With r2SCAN, we obtain for CrB-type strontium monosilicide a V/N of 28 Å^3/atom. When SrSi (Cmcm) is measured, the volume is 27.64 Å³/atom (diffraction).

With r²SCAN+D4, we obtain for InSiO3 [P-31m] a V/N of 13 Å^3/atom.

Calculations on gallium niobate [#216] with HSE06 yield a V/N of 25 Å^3/atom. As measured, GaNbO4 (C2) has a volume of 12.59 Å³/atom (diffraction).

Calculations on Cs$_3$Nb$_2$AsSe$_{11}$ [#9] with r²SCAN+rVV10 yield a V/N of 31 Å^3/atom. In the lab, it shows a volume of 31.08 Å³/atom (diffraction).

Calculations on NaAg$_2$ZnF$_6$ [#14] with r2SCAN yield a V/N of 13 Å^3/atom.

Calculations on a randomly mixed alloy of Ba$_{1.25}$Sr$_{0.75}$SiO$_4$ [#62] with r2SCAN (remark: The cell didn't keep the structure that is given, since the atoms of one kind of site moved 0.26 Å together, so its values are those of a distorted form) yield a V/N of 15 Å^3/atom.

With r2SCAN, we obtain for MgNi$_2$P$_2$ [#69] a V/N of 13 Å^3/atom.

Calculations on VCoAu [#129] with PBEsol yield a V/N of 13 Å^3/atom.

Calculations on Mg$_7$Zn$_3$Ni$_5$O$_{15}$ [#107] with HSE06 yield a V/N of 9 Å^3/atom.

Calculations on FrB$_3$H$_8$ [#63] with r²SCAN+rVV10 yield a V/N of 12 Å^3/atom.

Calculations on VW2C2N [Amm2] with PET-OMAD-S (machine-learned potential) yield a V/N of 10 Å^3/atom.

With r2SCAN, we obtain for Fe$_2$Sn [#62] a V/N of 15 Å^3/atom. As measured, Fe2Sn (P63/mmc) has a volume of 13.45 Å³/atom (diffraction).

With PBEsol, we obtain for Ca$_2$Rh [#225] a V/N of 26 Å^3/atom.

Calculations on RbLi2AcBi2 [C2/m, #12] with r²SCAN+D3(BJ) yield a V/N of 33 Å^3/atom.

Calculations on HfZr$_5$Rh$_6$ [#12] with r2SCAN yield a V/N of 18 Å^3/atom.

With PET-OMat-S (machine-learned potential), we obtain for SrPdAg [#74] a V/N of 22 Å^3/atom.